Computed values

With r2SCAN+rVV10, we obtain for cubic Bi4Au3La3 (space group I-43d) a bulk modulus of 74 GPa.

With r²SCAN, we obtain for tetragonal GaAuPd4P (space group P4/mmm) a bulk modulus of 170 GPa.

With r²SCAN, we obtain for orthorhombic Zr4BiTe3 (space group Pmmn) a bulk modulus of 39 GPa.

Calculations on Ni5B16 (space group Pmma) with r²SCAN yield a bulk modulus of 253 GPa.

With r²SCAN, we obtain for WCo6Al5 (space group Cmmm) a bulk modulus of 190 GPa.

Calculations on orthorhombic MoTaB3 (space group Cmcm) with r²SCAN yield a bulk modulus of 317 GPa.

Calculations on orthorhombic Zn2Pt (space group Cmcm) with r²SCAN yield a bulk modulus of 156 GPa.

With PBEsol, we obtain for trigonal Sn2TiBa3O9 (space group P-3m1) a bulk modulus of 161 GPa.

With r²SCAN, we obtain for orthorhombic Ti2GeSi3 (space group Pmmn) a bulk modulus of 130 GPa.

With PET-MAD-S 1.6 (machine-learned potential), we obtain for orthorhombic silver tetraiodozincate (Ag2ZnI4) (space group Aem2) a bulk modulus of 16 GPa.

Calculations on V2MnRh9 (space group P4/mmm) with r²SCAN yield a bulk modulus of 252 GPa.

With r2SCAN+rVV10, we obtain for Ca3In2As4 (space group Pnnm) a bulk modulus of 51 GPa.

Calculations on rhombohedral YLaPSe (space group R3m) with r2SCAN+rVV10 yield a bulk modulus of 82 GPa.

With r²SCAN, we obtain for Gd3Pd2 (space group P21/c) a bulk modulus of 72 GPa.

Calculations on α-Sn (space group Fd-3m) with vdW-DF3-opt2 yield a bulk modulus of 38 GPa. Measurements on Sn (Fd-3m) find a bulk modulus of 42.6 GPa (α (diamond cubic)).

Calculations on yavapaiite-type BaGeP2O8 (space group C2/m) with r²SCAN yield a bulk modulus of 82 GPa.

With PBE+D3, we obtain for diamond-cubic Ge (space group Fd-3m) a bulk modulus of 63 GPa. In experiments on it, the bulk modulus is 77.8 GPa (single crystal, 298 K, from single-crystal stiffnesses).

With r2SCAN+U, we obtain for monoclinic Co2Ca3O6 (space group C2/c) a bulk modulus of 143 GPa. Experiment gives Co2Ca3O6 (R-3c) a bulk modulus of 154 GPa (powder, 295 K, synchrotron XRD in a diamond anvil cell to 32 GPa).

With PBEsol, we obtain for orthorhombic CoAuNa2O4 (space group Amm2) (remark: not the ground state) a bulk modulus of 48 GPa.

With r2SCAN+rVV10, we obtain for o-silicon diphosphide (space group Pnma) a bulk modulus of 32 GPa. Experiment gives SiP2 (phase not stated) a bulk modulus of 128.4 GPa (298 K).

With r²SCAN, we obtain for orthorhombic SnAg3 (space group Imm2) a bulk modulus of 85 GPa.

With vdW-DF3-opt2, we obtain for hexagonal tungsten tetraboride (WB4) (space group P6_3/mmc) a bulk modulus of 299 GPa. Measurements on WB4 (hexagonal hP10, P63/mmc) find a bulk modulus of 262.5 GPa (single crystal, 295 K, single-crystal X-ray diffraction under pressure to 54 GPa).

Calculations on orthorhombic PdTl2Cl3Br (space group Amm2) with PBEsol yield a bulk modulus of 17 GPa.

Calculations on hexagonal Nb2ZnB6 (space group P6/mmm) with HSE06 yield a bulk modulus of 266 GPa.